Cu2HgGeSeS3 in #8
functional: hybrid DFT (HSE06)
calculated band gap Eg: 0.94 eV

HgPuV2O8 in C2/m
functional: hybrid DFT (HSE06)
calculated band gap Eg: 3.11 eV

C10H8N12O2Zn2 in #15
functional: hybrid DFT (HSE06)
calculated band gap Eg: 3.70 eV

ilmenite-type LiAsO3 in R-3, start: r²SCAN
functional: GW (G0W0@r²SCAN)
calculated band gap Eg: 7.35 eV

ordered Mg0.25Zn0.75S in #6
functional: DFT-PBEsol
calculated band gap Eg: 2.30 eV
measured: Mg0.25Zn0.75S (alloy, P63mc): band gap 3.95 eV (film, 300 K, optical transmission)

Al2W3N6 in Cm
functional: hybrid DFT (HSE06)
calculated band gap Eg: 1.59 eV

TlSr2Cu2AmO7 in #25
functional: DFT (r2SCAN)
calculated band gap Eg: 0.00 eV

Fe-Ga-Al compound Fe6Ga2Al in #12
functional: HSEsol
calculated band gap Eg: 0.00 eV

TmHO in P-43m
functional: DFT (r2SCAN)
remark: 4f levels left out
calculated band gap Eg: 3.48 eV

AgZr(BO3)2 in #15
functional: hybrid DFT (HSE06)
calculated band gap Eg: 1.80 eV

Ti4GeN2 in #63
functional: DFT (r2SCAN)
calculated band gap Eg: 0.00 eV

Mg2CdO2(SO4) in #2
functional: hybrid DFT (HSE06)
calculated band gap Eg: 4.70 eV